Compound; Space group; Case; Method; Remark; Result; experiment
Sc2Ni15Cu2; R-3m; -; DFT (r2SCAN); -; "worst-axis ρ0λ 13.5 ×10⁻¹⁶ Ω m²; current spin polarization 36 %"; -
Pb2V2O5(SeO3)2; P-1; -; vdW-DF-cx; -; volume per atom 14 Å^3/atom; volume = 14.04 Å³/atom (293 K, diffraction)
ZnTa3B8; P6/mmm; -; hybrid DFT (HSE06); -; density of states within about 0.4 eV of the Fermi energy 0.204 states/eV per atom; -
Li2CoAlO4; C2/m; -; r²SCAN + SOC; -; "VB spin splitting 0.00 meV; VB spin-splitting coefficient α 0.00 eV Å; magnitude of the conduction-band spin splitting 0.00 meV; k-linear conduction-band spin-splitting coefficient 0.00 eV Å"; -
ScHfAg4; P4/mmm; -; DFT (r2SCAN); -; volume per atom 18 Å^3/atom; -
La5Ni2Zn; I4/mcm; -; DFT (r2SCAN); -; "d ln μ/d ln V of the magnetic moment μ 3.70; hydrostatic bulk modulus 40.3 GPa"; -
ZrPd2Mg; Fm-3m; -; HSE12; -; lowest zone-center optical phonon frequency (negative if imaginary) 83.15 cm-1; -
Zr2N2Te; P6_3/mmc; at 5 gigapascals; DFT-PBEsol; without LO-TO splitting; highest Γ-point phonon frequency 587 cm-1; -
NaLuSe2; R-3m; -; r²SCAN+rVV10; -; "valence-band hole effective mass within the ab plane 0.47 m_e; hole mass parallel to the c-axis 3.4 m_e"; -
calcium dialuminate (CaAl4O7); C2/c; calculated at 300 K; DFT (r2SCAN); -; "lattice contribution to the thermal conductivity parallel to a 8.8 W/(m K); lattice thermal conductivity κl in the b direction 8.0 W/(m K); c-axis lattice thermal conductivity 12 W/(m K)"; -
wurtzite indium antimonide; P6_3mc; -; r²SCAN+rVV10; -; "mean αL (100 K) 2.7 10⁻⁶/K; mean αL (200 K) 4.6 10⁻⁶/K; mean αL (300 K) 5.0 10⁻⁶/K; mean αL (400 K) 5.2 10⁻⁶/K; mean αL (500 K) 5.3 10⁻⁶/K; mean αL (700 K) 5.3 10⁻⁶/K"; InSb (F-43m): linear thermal expansion coefficient = 5.37 10⁻⁶/K (295 K)
Mg2Co3Si; P6_3/mmc; -; DFT (r2SCAN); -; "width of the hyperbolic region 0.00 eV; interband ε2 averaged over 800–2500 nm 47"; -
BaCaAg2As2; P-3m1; -; r²SCAN+rVV10; -; "u_rms,∥c(Ba, 298 K) 0.097 Å; √⟨u_⊥c²⟩ of Ba at 298 K 0.101 Å; u_rms,∥c(Ca, 298 K) 0.099 Å; √⟨u_⊥c²⟩ of Ca at 298 K 0.113 Å; u_rms,∥c(Ag, 298 K) 0.150 Å; √⟨u_⊥c²⟩ of Ag at 298 K 0.100 Å"; -
TiSn3S6Se2; C2; (100) in-plane biaxial strain of +0.8%; DFT-PBEsol; -; "energy difference ΔE with respect to the unstrained lattice 0.437 meV per atom; average of the two in-plane principal stresses (tension taken as positive) 0.432 GPa"; -
SrAgGe; Imm2; -; DFT (r2SCAN); -; "unscreened Drude plasma energy 2.64 eV; minimum unscreened ħω_p over polarizations 2.50 eV; lowest plasmon frequency 12.09 eV; absorptance averaged over the solar spectrum in the opaque limit 54 %; daylight transmittance of a 10 nm film 19 %; width of the hyperbolic region 0.00 eV"; -
V2AuGe; P-1; -; DFT (r2SCAN); -; "max. atomic moment 1.56 Bohr magnetons; magnetization 0.00 T; unsigned degree of spin polarisation at EF 3 %"; -
AgIn3Sb2Te2; P-4m2; -; DFT-PBEsol; -; lowest zone-center optical phonon frequency (negative if imaginary) 28.55 cm-1; -
Sc3Zr2; R-3m; -; DFT (r2SCAN); -; "plasma frequency 2.79 eV; rms electron group velocity at EF 2.34 ×10⁵ m/s; ρλ 16.2 ×10⁻¹⁶ Ω m²; lowest free-carrier plasma energy 1.46 eV; highest plasma frequency ωp in any direction 3.26 eV; ρ0λ along the best axis 12.4 ×10⁻¹⁶ Ω m²"; -
PrNi4Cd; F-43m; (1 1 1) slab, terminated by a half layer of Cd over Ni; DFT (r2SCAN); -; WF 3.8 eV; -
CuAl2SnSiAs5; P1; neutral copper-site vacancy (V_Cu), Cu-rich chemical potentials; DFT (r2SCAN); -; formation energy E_f 1.0 eV; -
Zr3Pd5; P4/mmm; -; PET-OMAD-S (machine-learned potential); -; formation energy -0.8 eV atom⁻¹; -
3R-molybdenum ditelluride; -; -; r²SCAN and r²SCAN+rVV10; -; static relative permittivity 17; MoTe2 (2H, P63/mmc): static permittivity = 22.3 (in the basal plane, infrared reflectivity)
Mg2NiRuAs2; Ibam; -; DFT (r2SCAN); -; "electric field gradient (EFG) Vzz at magnesium nuclei -1.35 ×10²¹ V/m²; (Vxx − Vyy)/Vzz at the Mg site 0.18; magnitude of e²qQ/h at the Mg site 6.50 MHz; highest Mg NQR frequency 1.94 MHz; electric field gradient (EFG) Vzz at nickel nuclei 1.95 ×10²¹ V/m²; (Vxx − Vyy)/Vzz at the Ni site 0.88"; -
SrNiZn2Ga; P4/mmm; -; DFT (r2SCAN); -; "worst-axis ρ0λ 18.4 ×10⁻¹⁶ Ω m²; current spin polarization 5 %"; -
Nd3RuO7; Amm2; -; DFT (r2SCAN); -; "average QTAIM atomic volume of Nd 16.4 Å³; average QTAIM atomic volume of Ru 9.9 Å³; average QTAIM atomic volume of O 13.6 Å³"; -
CaMg14FeO16; Pmmm; -; r²SCAN+U and HSE06; -; "high-frequency relative permittivity 3.14; ionic permittivity 8.18; refractive index 1.77; double refraction 0.016; sub-gap reflectivity R 0.077; electronic polarizability 30.8 Å³ per formula unit"; -
CsSrAlSe3; Cmcm; -; hybrid DFT (HSE06); -; "calculated Eg^dir 2.64 eV; calculated band gap including spin-orbit coupling 2.61 eV"; -
ordered Ba1.5Sr0.5C3; P2_1; (1 0 0) slab; r²SCAN+rVV10; -; surface energy γ 0.8 J m-2; -
AuGa2 on Ga2AsP(001); -; -; DFT (r2SCAN); -; areal energy density of the interface 0.73 J m-2; -
CdAlPSe; R3m; -; DD-r²SCANH with spin-orbit coupling; -; DD-r2SCANH minimum direct gap minus fundamental gap 0.00 eV; -
Ra2HfSnO6; Fm-3m; -; DFT (r2SCAN); -; "mean atoms-in-molecules (AIM) charge on Ra 1.61 e; mean atoms-in-molecules (AIM) charge on Hf 2.67 e; mean atoms-in-molecules (AIM) charge on Sn 2.54 e; mean atoms-in-molecules (AIM) charge on O -1.41 e"; -
Ruddlesden–Popper Ba3Zr2O7; -; mobile electrons; r²SCAN + SOC; -; "maximum power factor per unit relaxation time (PF/τ) at 300 K 5.6 ×10¹⁰ W/(m K² s); maximum power factor per unit relaxation time (PF/τ) at 600 K 16 ×10¹⁰ W/(m K² s); maximum power factor per unit relaxation time (PF/τ) at 900 K 34 ×10¹⁰ W/(m K² s)"; -